[r²SCAN+rVV10] Y2AgBi4 (P-4m2): bulk modulus B0 = 64 GPa
[r2SCAN] Zr2Te (No. 62): bulk modulus B0 = 111 GPa
[r2SCAN] MgIn2SnO6 (No. 146): bulk modulus B0 = 165 GPa
[rev-vdW-DF2] AlSiSe (No. 166): bulk modulus B0 = 36 GPa
[r2SCAN] Li2HgSnS2Se2 (Fmm2): bulk modulus B0 = 37 GPa
[r2SCAN] CaV3O5 (No. 63): bulk modulus B0 = 179 GPa
[r2SCAN] CaNi2B2 (No. 15): bulk modulus B0 = 143 GPa
[LDA] La2SH4 (No. 166): bulk modulus B0 = 83 GPa
[r²SCAN+U] kagome-staircase Mn3V2O8: bulk modulus B0 = 113 GPa; vs measured: bulk modulus = 116 GPa (high-pressure XRD to 12 GPa)
[HISS] LaScS2 (No. 123): bulk modulus B0 = 94 GPa
[r²SCAN+rVV10] Na5(IO3)4F·2H2O (No. 79): bulk modulus B0 = 19 GPa
[r²SCAN+rVV10] Sr2P3 (No. 14): bulk modulus B0 = 47 GPa
[r2SCAN] Hf6Zn23Si (No. 225): bulk modulus B0 = 118 GPa
[r²SCAN+rVV10] RbInSb (No. 12): bulk modulus B0 = 24 GPa
[PET-OMat-S (machine-learned potential)] SrCoPdO6 (P312): bulk modulus B0 = 90 GPa
[r²SCAN+rVV10] NaCl-type PrAs: bulk modulus B0 = 76 GPa